First-principles data

## cubic MgZrF₆, temperature: 300
self-consistent phonons (a learned potential corrected by r2SCAN, on DFT's structure as the potential relaxed it when warm) results
vibrational entropy at 300 K by SCPH in a potential corrected to r2SCAN: 196.8 J/(mol K)

## Ba2CaWO6 (Fm-3m), temperature: 300
self-consistent phonons (a learned potential corrected by r2SCAN, on DFT's structure as the potential relaxed it when warm) results
vibrational entropy at 300 K by SCPH in a potential corrected to r2SCAN: 255 J/(mol K)
temperature from which it is stable by SCPH in a potential corrected to r2SCAN: 300 K

## orthorhombic BaCu₂Se₂, temperature: 300
self-consistent phonons (a learned potential corrected by r2SCAN, on DFT's structure as the potential relaxed it when warm) results
vibrational entropy at 300 K by SCPH in a potential corrected to r2SCAN: 210.5 J/(mol K)
temperature from which it is stable by SCPH in a potential corrected to r2SCAN: 0.0 K
anharmonicity σ, without zero-point motion, at 300 K by SCPH in a potential corrected to r2SCAN: 0.37

## BaAlSiH (P3m1, No. 156), temperature: 300
self-consistent phonons (a learned potential corrected by r2SCAN, on DFT's structure as the potential relaxed it when warm) results
vibrational entropy at 300 K by SCPH in a potential corrected to r2SCAN: 96.0 J/(mol K)
temperature from which it is stable by SCPH in a potential corrected to r2SCAN: 0.0 K

## CaAlGeH (P3m1), temperature: 300
self-consistent phonons (a learned potential corrected by r2SCAN, on DFT's structure as the potential relaxed it when warm) results
vibrational entropy at 300 K by SCPH in a potential corrected to r2SCAN: 94.8 J/(mol K)
temperature from which it is stable by SCPH in a potential corrected to r2SCAN: 0.0 K

## KBaVO₄ (Pnma, No. 62), temperature: 300
self-consistent phonons (a learned potential corrected by r2SCAN, on DFT's structure as the potential relaxed it when warm) results
vibrational entropy at 300 K by SCPH in a potential corrected to r2SCAN: 184.8 J/(mol K)
temperature from which it is stable by SCPH in a potential corrected to r2SCAN: 0.0 K
anharmonicity σ, without zero-point motion, at 300 K by SCPH in a potential corrected to r2SCAN: 0.23

## Ta₃Ir₃ZnSb₂ (Imm2, No. 44), temperature: 300
self-consistent phonons (a learned potential corrected by r2SCAN, on DFT's structure as the potential relaxed it when warm) results
vibrational entropy at 300 K by SCPH in a potential corrected to r2SCAN: 309.6 J/(mol K)
temperature from which it is stable by SCPH in a potential corrected to r2SCAN: 0.0 K
anharmonicity σ, without zero-point motion, at 300 K by SCPH in a potential corrected to r2SCAN: 0.13

## LiGaGe-type LiZnSb, temperature: 300
self-consistent phonons (a learned potential corrected by r2SCAN+rVV10, on DFT's structure as the potential relaxed it when warm) results
vibrational entropy at 300 K by SCPH in a potential corrected to r2SCAN: 105.6 J/(mol K)
temperature from which it is stable by SCPH in a potential corrected to r2SCAN: 0.0 K

## CaWO₄ (I4₁/a, No. 88), temperature: 300
self-consistent phonons (a learned potential corrected by r2SCAN, on DFT's structure as the potential relaxed it when warm) results
vibrational entropy at 300 K by SCPH in a potential corrected to r2SCAN: 122.4 J/(mol K)
temperature from which it is stable by SCPH in a potential corrected to r2SCAN: 0.0 K
observed: standard entropy 126.4 J/(mol K) (298.15 K, evaluated compilation)

## SrSnS₃ (Pnma, No. 62), temperature: 300
self-consistent phonons (a learned potential corrected by r2SCAN+rVV10, on DFT's structure as the potential relaxed it when warm) results
vibrational entropy at 300 K by SCPH in a potential corrected to r2SCAN: 157.5 J/(mol K)
temperature from which it is stable by SCPH in a potential corrected to r2SCAN: 0.0 K